First-principles data

compound, symmetry, system, theory, remark, top optical phonon [cm-1], lab value
MoPdNi2Ge2, P4mm, uniaxial [001] strain of -1.5%, GGA-PBEsol, without LO-TO splitting, 291, -
epsilon-InSe, P-6m2, "+1.5% uniaxial strain along [11-20], other dimensions held", r2SCAN+D3(BJ), without LO-TO splitting, 225, unstrained InSe (P-6m2): highest zone-centre phonon 226 cm⁻¹ (Raman scattering)
HgZn5Te6, P3m1, -, GGA-PBEsol, without LO-TO splitting, 198, -
potassium indium tungstate (KInW2O8), P-3m1, -, r²SCAN, without LO-TO splitting, 1018, -